Calculated properties

N (R-3c) by HSE06+D3 (remark: doubtful: the pseudopotential, basis or grid may have caused an error) => computed direct gap Eg,dir 9.628 eV [expt.: N2 (Pa-3): optical gap = 8.5 eV (film, 6 K, VUV absorption)]
tetragonal LaOF(100)/cubic InSb(110) interface by r2SCAN+rVV10 with HSE06 band edges => valence band offset Ev(LaOF) − Ev(InSb) -2.68 eV, conduction band offset Ec(LaOF) − Ec(InSb) 3.63 eV
Rb1 Tb1 Te4 (P4/nbm) by HSE06 hybrid DFT (remark: 4f levels left out) => computed bandgap energy 0.7 eV
Co2 Eu1 Ga8 (Pbam) by r2SCAN meta-GGA => europium 5d occupation number per atom 2.0, europium 5d band centre (filled states only, Fermi level at zero) -3.69 eV, europium 4f occupation number per atom 6.8, europium 4f band centre (filled states only, Fermi level at zero) -0.52 eV, cobalt 3d occupation number per atom 8.0, cobalt 3d band centre (filled states only, Fermi level at zero) -1.95 eV
Y5Au2Te2 (Cmce) by r2SCAN+rVV10 => mean atoms-in-molecules (AIM) charge on Y 1.65 e, mean atoms-in-molecules (AIM) charge on Au -2.55 e, mean atoms-in-molecules (AIM) charge on Te -1.58 e
Bi2CuO4 (I4cm) by r2SCAN meta-GGA => compression modulus 48 GPa
Hg2 S1 Te4 Zn3 (R3m) by r2SCAN meta-GGA => Hill shear modulus 18.04 GPa, Young's modulus (Voigt–Reuss–Hill average) 48.02 GPa, c11 71.23 GPa, c12 34.76 GPa, c13 31.23 GPa, c33 90.57 GPa
Li5 O9 P2 V1 (Ibam) by r2SCAN+U => Curie-Weiss temperature θCW 158 K
Ba(OH)₂·H₂O (Pmc2₁) by r2SCAN+rVV10 => computed minimum direct energy gap 4.94 eV
Be1 Te2 Zn1 (Pmn2₁), holmium on the zinc site by HSE06 hybrid DFT (remark: 4f levels left out) => transition level (-/+) above Ev 2.03 eV, transition level (-/+) below Ec 0.60 eV, double acceptor level (2-/-) above Ev 2.56 eV, double acceptor level (2-/-) below Ec 0.06 eV
Eu1 La1 Te2 (R-3m) by r2SCAN+rVV10 => DOS at EF with SOC 0.51 per eV per atom
Hf2 In1 P1 (R3m) by r2SCAN meta-GGA => nearest-neighbour Hf–P distance 2.51 Å, nearest-neighbour Hf–In distance 3.10 Å
C1 Li2 N2 (I4/mmm) by DFT (PBEsol) => electron band mass 0.74 m₀
Cu1 La1 Ni4 (Cmmm) by r2SCAN meta-GGA => zz component of the La electric-field-gradient tensor in its principal axis system 6.96 ×10²¹ V/m², La-site field-gradient asymmetry parameter 0.12, magnitude of CQ(La) 34.7 MHz, highest nuclear quadrupole resonance frequency of lanthanum 7.42 MHz, zz component of the Cu electric-field-gradient tensor in its principal axis system -5.81 ×10²¹ V/m², Cu-site field-gradient asymmetry parameter 0.92
RbGeBrF2 (P21/m) by r2SCAN+rVV10 => electron band mass 1.10 m₀
Ba2(O2)F2 (C2/m) by r2SCAN meta-GGA => maximum phonon frequency 883 cm⁻¹, average phonon frequency 213 cm⁻¹, Debye temperature θD from the average phonon frequency 409 K, width of the widest forbidden frequency range between phonon bands 502 cm⁻¹, E_ZPE 39.7 meV/atom, isochoric specific heat capacity (298 K) 0.389 J g⁻¹ K⁻¹
Ag2ZnSnTe3S (Cm), electrons by HSE06 with spin–orbit coupling => (PF/τ)_max (300 K) 3.4 ×10¹⁰ W/(m K² s), (PF/τ)_max (600 K) 12 ×10¹⁰ W/(m K² s), (PF/τ)_max (900 K) 23 ×10¹⁰ W/(m K² s)
Ga1 N3 Sc2 (Immm), -1.2% biaxial strain in the (001) plane by DFT (PBEsol) => energy relative to the unstrained structure 4.886 meV/atom, mean in-plane normal stress in the tension-positive convention -5.880 GPa
Ba2 Ir1 Nd1 O6 (Fm-3m) by r2SCAN meta-GGA => modulus of rigidity 62.2 GPa, Young modulus 163 GPa, Poisson's ratio 0.31, density ρ 7.60 g/cm3, incompressibility K 145 GPa, universal anisotropy factor AU 1.4
Cd1 Cr1 F6 (R-3) by r2SCAN+U => rate of change of the band gap with pressure -31.9 meV/GPa, computed volumetric deformation potential of the energy gap 0.70 eV, computed derivative of the smallest direct gap with respect to ln V 0.81 eV, volume scaling exponent of the magnetic moment 0.01, incompressibility K 21.8 GPa
Al5 In1 Sr5 (P-6m2) by r2SCAN meta-GGA => shortest Al–Al distance 2.72 Å, nearest-neighbour Sr–Al distance 3.34 Å, nearest-neighbour Sr–In distance 3.39 Å
TaMo3Se7Te (P3m1), at 1.5 GPa by rVV10 => lowest zone-centre optic mode frequency (negative when imaginary) 17.46 cm⁻¹
Fe2P-type BaI₂ by r2SCAN+rVV10 => formation energy per atom -2.1 eV per atom [expt.: BaI2 (Pnma): formation enthalpy = -602 kJ/mol (298 K)]
Ag2TeS (Cm) by r2SCAN+rVV10 => formation energy relative to the convex hull 50 meV/atom, cohesive energy Ec 3.01 eV per atom, density ρ 6.69 g/cm3, energy of formation including the spin-orbit interaction -0.029 eV per atom